DFT results

Q: What does HSE06 give for NaSrGaP2 (C2/m)?
A: The calculated band gap is 1.2 eV.

Task: estimate the vdW-DF3-opt2 result for KIO3 (potassium iodate) (P63).
Answer: calculated band gap 3.8 eV
Experimentally, KIO3 (P1) has an optical gap of 4.02 eV (single crystal, 298 K, optical absorption edge).

Task: estimate the HSE06 result for CuGe2P3 (Cc).
Answer: calculated band gap 0.6 eV
As measured, CuGe2P3 (phase not stated) has a band gap of 0.9 eV (298 K).

Q: What does PBEsol give for CrNiF6 (R-3) (-3% biaxial (0001) strain at constant perpendicular cell length)?
A: The calculated band gap is 0.0 eV.

Q: What does r²SCAN+U give for NiPO4 (Cmcm)?
A: The calculated band gap is 0.0 eV.

Q: What does r2SCAN give for Hf2Zr2Ta2O13 (C2/m)?
A: The calculated band gap is 3.2 eV.

Task: estimate the HSE06 result for TlNiAsO4 (R-3).
Answer: calculated band gap 4.5 eV

Task: estimate the HSE06 result for Cu2MnTeO6 (R3).
Answer: calculated band gap 0.1 eV

Task: estimate the HSE06 result for ScAlN2 (P-4m2) (-1% biaxial strain in the (110) plane).
Answer: calculated band gap 3.3 eV

Q: What does rSCAN give for Ti2SiSn (I-4m2) (lattice parameters set to Ti2AlSn values)?
A: The calculated band gap is 0.0 eV.

Q: What does HSE06 give for ZrNiIrIn (F-43m)?
A: The calculated band gap is 0.7 eV.

Task: estimate the HSE06 result for β-zinc orthoarsenite.
Answer: calculated band gap 5.2 eV

Q: What does r²SCAN+rVV10 give for C14H7Cl2FN2O3 (P-1)?
A: The calculated band gap is 2.4 eV.

Task: estimate the HSE06 result for Tm6UO12 (R-3) (remark: 4f levels left out).
Answer: calculated band gap 3.7 eV

Q: What does r2SCAN give for CePt3Al5 (Pnma)?
A: The calculated band gap is 0.0 eV.

Task: estimate the HSE06 result for LuNdO2 (R-3m).
Answer: calculated band gap 0.0 eV

Q: What does HSE06 give for C8H24Cl4N2Pb (Cmc21)?
A: The calculated band gap is 4.0 eV.

Q: What does HSE06 give for Ag3ZnIn3 (P63/mmc)?
A: The calculated band gap is 0.0 eV.

Q: What does HSE06 give for HgBeS2 (Cm)?
A: The calculated band gap is 2.1 eV.

Task: estimate the HSE06 result for ScTeSe (Cmcm).
Answer: calculated band gap 0.0 eV

Task: estimate the HSE06 result for CsNdO2 (P63/mmc) (remark: 4f levels left out).
Answer: calculated band gap 4.2 eV

Q: What does HSE06 give for Si15O8N14 (Cc)?
A: The calculated band gap is 5.8 eV.

Task: estimate the HSE06 result for MnPS3 (C2/m).
Answer: calculated band gap 2.9 eV
In the lab, it shows a band gap of 3.0 eV.

Task: estimate the TASK result for the (110) surface of chalcopyrite CuBSe2 (I-42d) (7.4 Å film).
Answer: calculated band gap 1.7 eV

Task: estimate the HSE06 result for PbZr3O8 (I-42m).
Answer: calculated band gap 3.6 eV

Task: estimate the HSE06 result for FrPbSb (C2/m).
Answer: calculated band gap 0.0 eV

Task: estimate the SCAN result for L12 MnPt3 (Pm-3m) (-1% biaxial strain in the (111) plane).
Answer: calculated band gap 0.0 eV

Q: What does HSE06 give for U2Np3ScP6 (C2/m)?
A: The calculated band gap is 0.0 eV.

Q: What does AM05 give for C6H3Cl2NO2 (P21/m) (at 6 GPa)?
A: The calculated band gap is 1.7 eV.

Task: estimate the HSE06 result for AlTeBr (P21/c).
Answer: calculated band gap 3.6 eV

Task: estimate the HSE06 result for Chevrel-phase LaMo6Se8.
Answer: calculated band gap 0.0 eV
Measurements on LaMo6Se8 (R-3) find a band gap of 0 eV (Chevrel phase, a metal, no gap).

Task: estimate the r²SCANh result for Rb2Zn3(SeO3)4 (P21/c) (geometry: r2SCAN).
Answer: calculated band gap 5.4 eV